Calculated properties

| formula | space group | case | functional | remark | minimum direct band gap E_g (G0W0 on r2SCAN) [eV] | E_g,dir − E_g (G0W0 on r2SCAN) [eV] | measured |
|---|---|---|---|---|---|---|---|
| monoclinic yttrium oxyorthogermanate (Y₂GeO₅) | C2/c | - | G₀W₀@r²SCAN | - | 6.60 | 0.00 | - |
| monoclinic BiCd₂As₃Cl₄ | Pm | start: r²SCAN | G₀W₀@r²SCAN | - | 1.63 | 0.00 | - |
| CdInAsS | R3m | - | G₀W₀@r²SCAN | - | 1.04 | 0.00 | - |
| hexagonal RbMgSF | P6₃mc | start: r²SCAN | G₀W₀@r²SCAN | - | 5.99 | 0.00 | - |
| trigonal LiMgAlF₆ | P312 | start: r²SCAN | G₀W₀@r²SCAN | - | 13.39 | 0.00 | - |
| monoclinic KNaAs₂H₄ | C2 | start: r²SCAN | G₀W₀@r²SCAN | - | 4.09 | 0.00 | - |
| Dy2CdS4 | Fd-3m | - | G₀W₀@r²SCAN | 4f levels left out | 2.58 | 0.00 | band gap 2.5 eV (spinel, another study gives 1.20 eV) |
| tetragonal Rb₂NbOBr₅ | I4mm | - | G₀W₀@r²SCAN | - | 3.71 | 0.03 | - |
| RbKTeSe2 | Cmc21 | start: r²SCAN | G₀W₀@r²SCAN | - | 2.00 | 0.07 | - |
| chalcopyrite CdSiAs2 | I-42d | start: r²SCAN | G₀W₀@r²SCAN | - | 1.58 | 0.00 | band gap 1.6 eV |
| CsAu | Pnma | start: r²SCAN | G₀W₀@r²SCAN | - | 1.45 | 0.00 | - |
| orthorhombic sodium metasilicate (Na₂SiO₃) | Cmc2₁ | - | G₀W₀@r²SCAN | - | 7.83 | 0.33 | - |
| β-ruthenium tetraphosphide | - | start: r²SCAN | G₀W₀@r²SCAN | - | 1.81 | 0.19 | band gap 0.64 eV (h, triclinic, powder, 400 to 550 K, thermal gap, twice the resistivity activation energy, resistivity vs temperature) |
| FePS | P21/c | start: r²SCAN | G₀W₀@r²SCAN | - | 0.99 | 0.15 | - |
| orthorhombic lutetium chloride (LuCl₃) | Cmcm | start: r²SCAN | G₀W₀@r²SCAN | - | 6.42 | 0.17 | - |
| sinoite (disilicon dinitride oxide) | - | - | G₀W₀@r²SCAN | - | 7.63 | 0.00 | - |